First-principles data

1. BaSr2TiSn2O9 (P3m1): DFT (PBEsol) volume 13.1 Å³/atom
2. CsCuO(O2) (No. 14): r2SCAN+U volume 19.5 Å³/atom
3. LiYPdSi (No. 216): r2SCAN meta-GGA volume 16.7 Å³/atom
4. YNiGe2 (Cmcm), +3% biaxial strain in the (010) plane: PET-OMAD-S (machine-learned potential) volume 17.7 Å³/atom
5. ordered LaMg1.5Zn0.5Ni (No. 8): r2SCAN meta-GGA volume 21.2 Å³/atom
6. Sr4Pt3Bi8 (No. 115): r2SCAN+rVV10 volume 29.8 Å³/atom
7. EuOs4Sb12 (Im-3): PBE0 volume 23.7 Å³/atom
8. La2CuGe3 (No. 187): r2SCAN meta-GGA volume 22.9 Å³/atom
9. TaZrAl4 (F-43m): DFT-LDA volume 16.0 Å³/atom
10. Ta2VC3 (P-3m1): r2SCAN meta-GGA volume 10.5 Å³/atom
11. Li3AgAl4O8 (No. 166): AM05 volume 10.2 Å³/atom
12. K3Cu2FeCl9 (No. 12): r2SCAN+U volume 23.6 Å³/atom
13. monoclinic BiCrO3: r2SCAN meta-GGA volume 11.8 Å³/atom [experiment: volume 11.79 Å³/atom (130 K, diffraction)]
14. Y2RuZnC (No. 123): DFT (PBEsol) volume 18.5 Å³/atom
15. Mg2ScSn (No. 123): vdW-DF-cx volume 21.4 Å³/atom
16. La5P3Te (No. 63): HSE06 hybrid DFT volume 30.2 Å³/atom
17. Y5Ni2Cu (No. 140): r2SCAN meta-GGA volume 23.2 Å³/atom
18. 4H-NbSe2 (P-6m2): r2SCAN+rVV10 volume 22.4 Å³/atom [experiment: volume 21.56 Å³/atom (diffraction)]
19. ordered GaP0.2As0.4Sb0.4 (No. 8): HSE06 hybrid DFT volume 24.6 Å³/atom
20. FeB (No. 187), biaxial ε_∥ = +0.75%, (11-20) plane: MS-PBEl volume 8.1 Å³/atom [experiment: unstrained FeB (Pnma): volume 8.23 Å³/atom (300 K, diffraction)]
21. Sc5Ni (No. 12), under 2 GPa: DFT-LDA volume 19.0 Å³/atom
22. beta-K3AlF6: r2SCAN meta-GGA volume 15.1 Å³/atom
23. Sc2CoRh (No. 225): r2SCAN meta-GGA volume 16.1 Å³/atom
24. MgIn2Sn (Cmmm): r2SCAN meta-GGA volume 24.9 Å³/atom